DFT results

CdHgTe₆Zn₄ (P3m1) by HSE06 hybrid DFT → electron effective mass m* 0.10 m₀
OSZr₆ (R3̄) by r2SCAN meta-GGA → average volume of zirconium atoms by Bader partitioning 21.4 Å3, average volume of oxygen atoms by Bader partitioning 10.3 Å3, average volume of sulfur atoms by Bader partitioning 20.3 Å3
POFCl2 (P21/c), at 6 GPa by r2SCAN+D3(BJ) → wavenumber of the lowest-lying optical phonon at the Brillouin zone centre (negative if imaginary) 67.49 1/cm
Sb₂Sn₂Te₅ (P3̄m1), electron carriers by HSE06+SOC → maximum power factor per unit relaxation time (PF/τ) for Seebeck magnitudes ≥ 100 μV/K at 300 K 3.4 ×10¹⁰ W/(m K² s)
Ir₂Se₃ (R3̄c) by r2SCAN meta-GGA → low-frequency dielectric constant 20.7
GeTi₂ (P6̄2m) by r2SCAN meta-GGA → ρλ along the worst axis 58.9 ×10⁻¹⁶ Ω m²
GaNbO₆Sr₂ (I4/m) by r2SCAN meta-GGA → electric field gradient Vzz at Sr -2.22 ×10²¹ V/m², ηQ(Sr) 0.00, Sr quadrupolar coupling constant CQ (absolute value) 16.4 MHz, highest ν_NQR(Sr) 2.73 MHz, electric field gradient Vzz at Ga 0.34 ×10²¹ V/m², ηQ(Ga) 0.00
SbYZr (P4/nmm) by GAM → average DOS within approximately ±0.4 eV of the Fermi level 0.842 states/eV per atom
β-AlLi by r2SCANh → a-axis lattice constant 6.332 Å [measured: a = 6.376 Å]
VW2Se6 (P-31m) by LDA (VWN) → calculated band gap 0.00 eV
Ni₅Pt (Cmmm) by r2SCAN meta-GGA → first-neighbor distance r(Ni–Ni) 2.46 Å, nearest-neighbour bond length d(Ni–Pt) 2.54 Å
Cr₂Cs₂Se₆U (C2/m), T = 600 K by r2SCAN+rVV10 → frequency below which phonons contribute 50% of κL 30 1/cm, frequency below which phonons contribute 90% of κL 103 1/cm